Calculated properties

Compound  Symmetry  System  Method  Remark  Average linear CTE at 300 K [ppm/°C]  Mode-averaged Grüneisen parameter at T = 300 K  C<sub>P</sub>(T = 300 K) [J/(mol K)]  S at 298.15 K [J/(mol K)]  observed
rock-salt lanthanum monophosphide (LaP)  -  -  LDA  -  8.402  1.383  47.66  66.28  heat capacity = 44.36 J/(mol K) (single crystal, 300 K, relaxation calorimetry)
rock-salt calcia (CaO)  Fm-3m  -  PBEsol  -  11.92  1.606  42.90  40.24  linear thermal expansion coefficient = 14 10⁻⁶/K (293 to 973 K, mean), Grüneisen parameter = 1.19, heat capacity = 42 J/(mol K) (single crystal, 298 K), standard entropy = 39.75 J/(mol K)
HfSnO<sub>4</sub>  I4<sub>1</sub>md  -  PBEsol  -  2.773  0.663  115.14  117.66  -
ordered SrTe<sub>0.25</sub>Se<sub>0.75</sub>  Pm-3m  -  PET-OMAD-S (machine-learned potential)  -  14.89  1.524  49.68  85.76  -
zinc-blende beryllium selenide (BeSe)  -  at 8 gigapascals  PBEsol  -  4.251  0.699  37.54  40.78  -
ordered ScSb<sub>0.75</sub>P<sub>0.25</sub>  Pm-3m  -  PET-OMAD-S (machine-learned potential)  -  16.39  2.106  48.48  69.20  -
rock-salt scandium(III) nitride (ScN)  -  at 1.5 gigapascals  PBEsol  -  7.310  1.722  37.92  29.46  ScN (Fm-3m) at ambient pressure: heat capacity = 37.1 J/(mol K) (298.15 K), standard entropy = 29.7 J/(mol K) (298.15 K); ScN (face-centred cubic, Fm-3m) at ambient pressure: linear thermal expansion coefficient = 8.4 10⁻⁶/K (293 to 1343 K)
rock-salt strontium monosulfide (SrS)  Fm-3m  -  PBE  -  14.49  1.494  48.38  69.68  linear thermal expansion coefficient = 14 10⁻⁶/K (rock salt, 298 K), heat capacity = 48.7 J/(mol K) (298.15 K, evaluated compilation), standard entropy = 16.3 cal/(mol K) (298.15 K, low-temperature calorimetry)
YHg  Pm-3m  -  PET-OMAD-S (machine-learned potential)  -  16.16  1.964  50.48  100.34  -
half-Heusler lithium zinc arsenide (LiZnAs)  F-43m  -  PBEsol  -  16.47  1.350  69.30  89.52  -
Zn3HgTe4  P-43m  -  PET-OMAD-S (machine-learned potential)  -  7.787  0.811  194.48  354.80  -
zinc-blende indium monoantimonide (InSb)  F-43m  -  PET-OMAD-S (machine-learned potential)  -  0.300  0.036  48.34  87.60  linear thermal expansion coefficient = 4.9 10⁻⁶/K (zincblende, 300 K), Grüneisen parameter = 0.56 (high-temperature value, thermal expansion), heat capacity = 11.82 cal/(mol K) (298 K), standard entropy = 86.2 J/(mol K) (298.15 K, evaluated compilation)
BeCu  R-3m  -  PBEsol  -  13.20  1.696  42.18  44.78  -
rock-salt rubidium hydride (RbH)  Fm-3m  -  PBEsol  doubtful  37.47  1.128  40.60  62.96  -
rock-salt lead monotelluride (PbTe)  Fm-3m  -  PBEsol  -  18.55  2.065  51.08  109.14  linear thermal expansion coefficient = 19.8 10⁻⁶/K (300 K), Grüneisen parameter = 2.03 (rocksalt, X-ray diffraction), heat capacity = 50.5 J/(mol K) (298 K), standard entropy = 27.6 cal/(mol K) (single crystal, 298 K)
L10 PdAu  P4/mmm  -  LDA  -  10.47  2.506  50.26  78.54  -